PBEsol gives Cu₁₀Sn₃ [P6₃/m] a formation energy of -0.01 eV per atom.

MACE-MPA-0 (machine-learned potential) predicts that Cr₅Ni₃ [Cmmm] has a formation energy of 0.10 eV per atom.

r²SCAN gives O₈Pb₃Si [Immm] a formation energy of -1.31 eV per atom.

vdW-DF3-opt1 gives C₃N₂V₂Zr₃ [I4/mmm] (remark: doubtful: it includes the strain energy of another functional's geometry) a formation energy of -1.12 eV per atom.

r²SCAN predicts that Ag₆LaSr₂ [P6/mmm] has a formation energy of -0.27 eV per atom.

r²SCAN predicts that Ca₂IrNi₃Si₄ [P4̄m2] has a formation energy of -0.73 eV per atom.

mBEEF predicts that HfRhCuZn [I-4m2] has a formation energy of -0.49 eV per atom.

r²SCAN predicts that X2-scandium monosilicate [C2/c] has a formation energy of -3.56 eV per atom.

r²SCAN gives Mg4Hg3In [Pmmm] a formation energy of -0.20 eV per atom.

r²SCAN gives Cu7Au5 [C2/m] a formation energy of -0.03 eV per atom.

Measurements on WB (I41/amd) find a formation enthalpy of -17 kcal/mol (298 K). r2SCAN+rVV10, corrected for spin-orbit coupling predicts that α-WB [I41/amd] has a formation energy of -0.37 eV per atom.

PBEsol predicts that Pb5S2Se2Te [C2/m] has a formation energy of -0.50 eV per atom.

r²SCAN predicts that AgCa₃O₄ [Cmmm] has a formation energy of -2.41 eV per atom.

r²SCAN gives BiO₆OsRb [P312] a formation energy of -1.22 eV per atom.

r2SCAN+rVV10 predicts that C12H14O2 [P-1] has a formation energy of -0.15 eV per atom.

In the lab, Sr3Al2O6 (Pa-3) shows a formation enthalpy of -3544.7 kJ/mol (298 K). r2SCAN+rVV10 gives tristrontium aluminate [R3̄m] a formation energy of -3.23 eV per atom.

r²SCAN gives MgPdPtSi [Pmmm] a formation energy of -0.63 eV per atom.

PET-OMat-S (machine-learned potential) predicts that HfTi3Pd2 [P4mm] has a formation energy of -0.46 eV per atom.

PET-OMat-S (machine-learned potential) predicts that Pt₅SiZn [P4/mmm] has a formation energy of -0.49 eV per atom.

vdW-DF gives iron(III) antimonate [I4₁md] (remark: doubtful: it includes the strain energy of another functional's geometry) a formation energy of -1.25 eV per atom.

PBEsol predicts that Be₄Te₅Zn [I4̄m2] has a formation energy of -0.35 eV per atom.

r2SCAN+rVV10 predicts that Sr5Sn2P6 [Pbam] has a formation energy of -1.04 eV per atom.

r²SCAN predicts that LaLuO₅Si [P2₁/c] has a formation energy of -3.60 eV per atom.

When AlIr (Pm-3m) is measured, the formation enthalpy is -185.5 kJ/mol, or -0.9613 eV/atom (powder, direct synthesis calorimetry). OFR2 gives CsCl-type AlIr a formation energy of -0.93 eV per atom.

r2SCAN+U predicts that Mg₂MnO₆Sb [P1] has a formation energy of -2.33 eV per atom.

r²SCAN predicts that C₁₄KMo₄S₈ [P3] has a formation energy of -0.47 eV per atom.

r²SCAN predicts that CaMgTaN3 [P21/m] has a formation energy of -1.34 eV per atom.

r2SCAN+rVV10 predicts that Mg2RhCu3 [R-3m] has a formation energy of -0.20 eV per atom.

SevenNet-l3i5 (machine-learned potential) predicts that Sc5Hf3N8 [R-3m] has a formation energy of -1.96 eV per atom.

r²SCAN predicts that Si₂TcTi₂ [P4/mbm] has a formation energy of -0.80 eV per atom.

MACE-MPA-0 (machine-learned potential) predicts that MgSn4Te5 [I4/m] has a formation energy of -0.40 eV per atom.

r2SCAN+rVV10 gives Ge₂SeSnTe₂ [Cmc2₁] a formation energy of -0.06 eV per atom.